r²SCAN run on tetragonal CMgSc₂Sn (space group P4/mmm, no. 123) finished: bulk modulus B = 98 GPa
r²SCAN run on orthorhombic Ca₅In₂P₆ (space group Pbam, no. 55) finished: bulk modulus B = 58 GPa
r²SCAN run on Gd5Ru2O12 (space group C2/m) finished: bulk modulus B = 162 GPa
r²SCAN run on orthorhombic Pt₂SiY (space group Pnma, no. 62) finished: bulk modulus B = 157 GPa
r²SCAN run on tetragonal Cu₂GeMg₂Sn (space group P4̄m2, no. 115) finished: bulk modulus B = 77 GPa
r2SCAN+rVV10 run on hexagonal AgTaTe₂ (space group P6₃mc, no. 186) finished: bulk modulus B = 76 GPa
r²SCAN run on monoclinic Ba₄Ce₄O₁₃ (space group Pm, no. 6) finished: bulk modulus B = 116 GPa
GGA-PBEsol run on tetragonal Mo₂ReW₂ (space group I4/mmm, no. 139) finished: bulk modulus B = 318 GPa
r²SCAN run on monoclinic Ge₂Lu₂O₇ (space group C2/m, no. 12) finished: bulk modulus B = 142 GPa
r²SCAN run on Ti6Cr7 (space group R-3m) finished: bulk modulus B = 149 GPa
r²SCAN run on monoclinic Cu₃Ga₂Sr₂ (space group C2/m, no. 12) finished: bulk modulus B = 55 GPa
r²SCAN run on monoclinic BaCrN₄Th (space group P2₁/m, no. 11) finished: bulk modulus B = 73 GPa
r²SCAN run on rhombohedral F₆MgTi (space group R3̄, no. 148) finished: bulk modulus B = 17 GPa
r²SCAN run on trigonal AsCaIrO₆ (space group P3̄1c, no. 163) finished: bulk modulus B = 122 GPa
MACE-MPA-0 (machine-learned potential) run on rhombohedral AlO₆Sb₂Sc (space group R3m, no. 160) finished: bulk modulus B = 93 GPa
GGA-PBEsol run on Ir2PdGa3 (space group P4/mmm) finished: bulk modulus B = 208 GPa
r²SCAN run on tetragonal Er₂Mg₂Rh (space group I4/mmm, no. 139) finished: bulk modulus B = 57 GPa
r²SCAN run on hexagonal Ga₄LaSc (space group P6/mmm, no. 191) finished: bulk modulus B = 77 GPa
r2SCAN+rVV10 run on tetragonal Ag₂InScTe₄ (space group I4̄2m, no. 121) finished: bulk modulus B = 45 GPa
r²SCAN run on trigonal Ac₃N₆P₂Sc (space group P3̄m1, no. 164) finished: bulk modulus B = 131 GPa
r²SCAN run on Ca2MnRuO6 (space group P21/c) finished: bulk modulus B = 173 GPa
r2SCAN+rVV10 run on SrAg2BiSb (space group P4/nmm) finished: bulk modulus B = 58 GPa
r2SCAN+U run on NaFeP2O7 (space group P21/c) finished: bulk modulus B = 80 GPa
r²SCAN run on ScTiGe (space group I4/mmm), no spin finished: bulk modulus B = 102 GPa
r²SCAN run on cubic BiNbO₄ (space group P2₁3, no. 198) finished: bulk modulus B = 34 GPa
r²SCAN run on monoclinic AsNb₂Ni (space group P2₁/m, no. 11) finished: bulk modulus B = 206 GPa
r²SCAN run on TbIr3B2 (space group P6/mmm) finished: bulk modulus B = 265 GPa
r2SCAN+rVV10 run on BaGeTe3 (space group C2/m) finished: bulk modulus B = 25 GPa
PET-OMAD-S (machine-learned potential) run on monoclinic HfO₂ (space group P2₁/c, no. 14), at 2 GPa finished: bulk modulus B = 182 GPa; vs lab value: HfO2 (P21/c): bulk modulus 195 GPa (X-ray diffraction under pressure)
r²SCAN run on rhombohedral B₂Re (space group R3̄m, no. 166) finished: bulk modulus B = 352 GPa; vs lab value: B2Re (hexagonal B2Re, P63/mmc): bulk modulus 360 GPa (synchrotron powder XRD in diamond anvil cell)
GGA-PBEsol run on AgCdAlSe3 (space group Cm) finished: bulk modulus B = 57 GPa
r²SCAN run on rhombohedral AlO₃Sb (space group R3̄, no. 148) finished: bulk modulus B = 37 GPa